r2SCAN+rVV10 gives KAsTe$_{2}$ in R$\bar{3}$m, no. 166 a relative mass taken up as O$_{2}$ in the first step of 4.3 %.

GGA-PBE predicts that GdTiVB$_{6}$ in Pmma, no. 51 has a calculated bandgap energy of 0.0 eV.

HSEsol predicts that cubic AlSb has a calculated minimum vertical band gap of 2.302 eV. When it is measured, the smallest direct gap is 2.22 eV (single crystal, 300 K, p-type, electroreflectance).

a hybrid's calculation of manganese's light (HSE06 ΔSCF on r2SCAN+U's structure, scaled to measurement) predicts that SrCdGeS$_{4}$ in Ama2, no. 40 has a Mn²⁺ emission energy of 1.84 eV.

HSE gives Ba2CdAs2 in Cmc21 a calculated smallest direct gap of 1.07 eV.

r²SCAN gives Sn2Cu in P-3m1 a formation energy from the elements of 0.2 eV atom⁻¹.

GGA-PBEsol gives AlB2-type MgB$_{2}$ in P6/mmm, no. 191 a density of states N(E) averaged over approximately E$_{F}$ ± 0.2 eV of 0.233 states/eV per atom, a ⟨v$_{F}$⟩ of 8.414 10⁵ m/s, an intraband plasma frequency ω$_{p}$ (isotropic average) of 7.116 eV, a bare in-plane plasma frequency ω$_{p}$,ab of 7.266 eV, a Drude plasma energy ħω_p along the c axis of 6.807 eV and a direction-averaged resistivity scaling figure of merit (ρ$_{0λ}$) of 8.965 10⁻¹⁶ Ω m². Experiment gives it a plasma energy of 6.3 eV (in the basal plane, 295 K, ellipsometry and reflectivity) and a plasma energy of 6.3 eV (roughly, along c, from the spectral weight below 1.7 eV, at room temperature, by ellipsometry and reflectivity, on a single crystal).

r2SCAN+rVV10 predicts that L12 YPt3 in Pm-3m has a formation energy from the elements of -1.1 eV atom⁻¹. Experiment gives it a formation enthalpy of -347.6 kJ/mol (direct synthesis calorimetry).

GGA-PBEsol gives MnFe6Co in Amm2 a net spin moment of 2.0 μB/atom.

GGA-PBE predicts that GdZnSi in P63/mmc has a net spin moment of 2.4 μB/atom.

HSEsol predicts that TaSbS2 in P-6m2 has a calculated bandgap energy of 0.0 eV.

r2SCAN+rVV10 gives Na$_{2}$SnO$_{2}$ in Pbcn, no. 60 a density of 4.07 g/cm³, a formation energy with respect to competing phases of 20 meV atom⁻¹ and a cohesive energy of the solid of 3.91 eV atom⁻¹.